With r²SCAN+rVV10, we obtain for Cm2GeCl2 [P-3m1, no. 164] an energy above hull of 9 meV/atom, a cohesive energy of 4.77 eV/atom, a density of 7.71 g/cm³, a net moment of 0.00 μB per formula unit and a formation energy with spin-orbit coupling of -1.746 eV/atom.
Calculations on Bi2CuSbO4(TeO3)2 [P-1] with r²SCAN yield an energy of formation of -1.16 eV/atom.
With r²SCAN+rVV10, we obtain for HfO2 [Pnma, no. 62] a density of 10.17 g/cm³ and a cohesive energy of 7.96 eV/atom. Experimentally, HfO2 (phase not stated) has a cohesive energy of 7.815 eV per atom (heats of formation). Experimentally, HfO2 (tetragonal, P42/nmc) has a density of 10.01 g/cm³ (high-temperature phase).
With r²SCAN, we obtain for orthorhombic Bi2SiO5 [Cmc2_1, no. 36] (remark: signs depend on the cell's orientation) an electrons' part of the Pockels coefficient (r23) of 0.47 pm/V, an electrons' part of the Pockels coefficient (r33) of 0.25 pm/V, an electrons' part of the Pockels coefficient (r42) of 0.47 pm/V, an electrons' part of the Pockels coefficient (r13) of -0.07 pm/V and an electrons' part of the Pockels coefficient (r51) of -0.06 pm/V.
With r²SCAN shifted to the HSE06 gap, we obtain for Tl2DyScS4 [P2/m] (remark: 4f levels left out) a calculated onset above band gap of 1.44 eV, an onset of direct absorption at 10 per μm of 3.34 eV, a direct absorption at 589 nm of 0.00 per μm and an efficiency of an ideal solar cell 0.5 μm thick by direct absorption of 2.9 %.
Calculations on half-Heusler FeNbSb with r²SCAN yield a largest Pockels coefficient of 2.41 pm/V, a largest n3r of 249 pm/V, a largest n3r over the permittivity along the field of 6.10 pm/V and a refractive index of 4.695.
With vdW-DF2, we obtain for HfTaCr2C4 [P2/m, no. 10] (remark: not the ground state; doubtful: it includes the strain energy of another functional's geometry) an energy of formation of -0.27 eV/atom.
Calculations on Pb2NaIO6 [P2_1/c, no. 14] with r²SCAN yield a vibrational free energy (50 K) of 55 meV/atom, a vibrational free energy (100 K) of 52 meV/atom, a vibrational free energy (200 K) of 36 meV/atom, a vibrational free energy (298 K) of 12 meV/atom, a vibrational free energy (600 K) of -98 meV/atom and a vibrational free energy (1000 K) of -301 meV/atom.
With r²SCAN+rVV10, we obtain for Sr10Bi4O3 [I4/mmm] a mean Bader charge (Sr) of 1.33 e, a mean Bader charge (Bi) of -2.15 e and a mean Bader charge (O) of -1.55 e.
Calculations on AlIn2FeO6 [P-6m2, no. 187] with r²SCAN+U yield a density of 5.97 g/cm³.
With r²SCAN, we obtain for CdPb2TeO6 [C2/c, no. 15] an electron mass (along b) of 0.75 m_e, an electron mass (at 8° from a) of 0.82 m_e and an electron mass (at 8° from the normal to the ab plane) of 1.3 m_e.
With r²SCAN, we obtain for PrPdSn [Pnma] (remark: metallic, and in good metals electrons carry most of the heat) a bulk over shear modulus of 2.42, a longitudinal sound speed of 4.01 km/s, a transverse sound speed of 2.07 km/s, a mean sound speed of 2.31 km/s, a Debye temperature of 239 K and a minimum lattice thermal conductivity of 0.55 W/(m K).
With HSE, we obtain for Zn2TeSe [P-4m2] a calculated least direct gap of 1.95 eV. As measured, ZnSe0.5Te0.5 (alloy, F-43m) has a band gap of 2.3 eV.
Calculations on Cr4MnCdSe8 [F-43m, no. 216] with HSE yield a calculated band gap of 1.15 eV.
Calculations on Ba3P4(010) (Fdd2) on a SrZn2P2(10-11) (P-3m1) substrate with r²SCAN+rVV10 yield a work of separation of 0.65 J/m², a shortest distance across of 2.33 Å and an interface dipole of -0.72 eV.
Calculations on Zn2CuNaCl6 [C2/c, no. 15] with r²SCAN+rVV10 shifted to the HSE06 gap yield an onset of direct absorption at 1 per μm of 4.18 eV, a calculated onset above band gap of 0.54 eV, an onset of direct absorption at 10 per μm of 5.00 eV, a direct absorption at 589 nm of 0.00 per μm and an efficiency of an ideal solar cell 0.5 μm thick by direct absorption of 0.2 %.
Calculations on alpha-Fe2O3 [R-3c] (at 300 K) with r²SCAN+U yield a lattice thermal conductivity (a) of 14 W/(m K), a lattice thermal conductivity (b) of 14 W/(m K) and a lattice thermal conductivity (c) of 15 W/(m K). In experiments on it, the thermal conductivity is 14.7 W/(m K) (hematite, in the basal plane, 298 K) and the thermal conductivity is 12.1 W/(m K) (haematite, single crystal, along c, 298 K).
With r²SCAN+rVV10 with HSE06 band edges, we obtain for a Ti-on-vanadium substitution in VO5P [P4/n, no. 85] (remark: further charges may be stable) a unpaired electrons (charge +2) of 1, a unpaired electrons (charge 0) of 1 and a unpaired electrons (charge -1) of 0.00.
Calculations on TiPuO3Cl [C2/m, no. 12] with r²SCAN+U yield an electrons per atom (filled shells, Pu 6d) of 1.2, a band centre from the valence band top (filled shells, Pu 6d) of -4.87 eV, an electrons per atom (filled shells, Pu 5f) of 5.2, a band centre from the valence band top (filled shells, Pu 5f) of -0.82 eV, an electrons per atom (filled shells, Ti 3d) of 1.9 and a band centre from the valence band top (filled shells, Ti 3d) of -5.13 eV.
Calculations on InScS3 [Cmc2_1, no. 36] with PET-OMat-S+D3(BJ) (machine-learned potential) (remark: without LO-TO splitting) yield a top optical phonon of 363 cm-1.
Calculations on Al5C3N [P6_3mc, no. 186] (+0.5% strain applied along the [11-20] axis) with GGA-PBEsol (remark: without LO-TO splitting) yield a top optical phonon of 864 cm-1. When unstrained Al5C3N (P63mc) is measured, the highest zone-centre phonon is 855 cm⁻¹ (powder, Raman backscattering).
Calculations on a neutral vacant Cu site (next to 8 Al, 5 Cu and 1 Ni) in Al8Cu3Ni3Ir2 [P4mm, no. 99] (simulation box of 32 atoms) with r²SCAN yield a largest shift of a host atom of 0.095 Å.
With r²SCAN, we obtain for bandylite (CuBO4H4Cl) an energy above hull of 3 meV/atom, a cohesive energy of 4.26 eV/atom and a density of 2.77 g/cm³. In the lab, it shows a density of 2.81 g/cm³ (bandylite).
With r²SCAN+U, we obtain for Ni7CuLa16O32 [P-1, no. 2] a Young's modulus of 176 GPa.
Calculations on PuBiK2O6 [Fm-3m, no. 225] with r²SCAN+U yield an electrons per atom (filled shells, K 3p) of 6.0, a band centre from the valence band top (filled shells, K 3p) of -12.52 eV, an electrons per atom (filled shells, Bi 6s) of 1.7, a band centre from the valence band top (filled shells, Bi 6s) of -8.36 eV, an electrons per atom (filled shells, Bi 6p) of 1.2 and a band centre from the valence band top (filled shells, Bi 6p) of -4.34 eV.
Calculations on ZnS [P63mc] (+1.5% uniaxial strain along [1-100]) with r²SCAN yield a mean transverse strain of -0.421 %.
Calculations on n-type conduction in Zr4CaO9 [C2/m, no. 12] with r²SCAN with spin–orbit coupling yield a Seebeck coefficient at 600 K (doping 1e+18 per cm³) of -606 μV/K, a Seebeck coefficient at 600 K (doping 1e+19 per cm³) of -408 μV/K, a Seebeck coefficient at 600 K (doping 1e+20 per cm³) of -212 μV/K and a Seebeck coefficient at 600 K (doping 1e+21 per cm³) of -42 μV/K.
Calculations on a Mn-on-Al substitution in Al2Se3 [Cc, no. 9] (site at 0 0.07 0, multiplicity 4, Wyckoff letter a) with r²SCAN with HSE06 band edges yield a zero phonon line (electron capture at charge 0) of 2.26 eV, a relaxation energy (electron capture at charge 0) of 0.29 eV, a mean phonon energy (electron capture at charge 0) of 35 meV and an emission peak if radiative (electron capture at charge 0) of 1.98 eV.
Calculations on n-type conduction in CrRb2O4 [Pnma, no. 62] with HSE06 with spin–orbit coupling (remark: The electrons are so heavy that they may hop rather than move in bands, which the calculation assumes) yield a highest power factor over relaxation time (300 K) of 7.3 ×10¹⁰ W/(m K² s), a highest power factor over relaxation time (600 K) of 7.0 ×10¹⁰ W/(m K² s) and a highest power factor over relaxation time (900 K) of 5.9 ×10¹⁰ W/(m K² s).
Calculations on C12H9BrCl3NO [P-1, no. 2] with r²SCAN+rVV10 yield an energy above hull of 266 meV/atom, a cohesive energy of 4.83 eV/atom and a density of 1.83 g/cm³.
With r²SCAN with spin–orbit coupling, we obtain for C8H10O4 [P2_1/c, no. 14] a valence spin splitting of 0.00 meV, a valence spin splitting coefficient α of 0.00 eV Å, a conduction spin splitting of 0.00 meV and a conduction spin splitting coefficient α of 0.00 eV Å.
Calculations on MgGeAs2(110) (I-42d) on an AlInP2(100) (P-4m2) [zincblende (110)] substrate with r²SCAN+rVV10 yield a work of separation of 1.81 J/m², a shortest distance across of 2.37 Å and an interface dipole of -0.319 eV.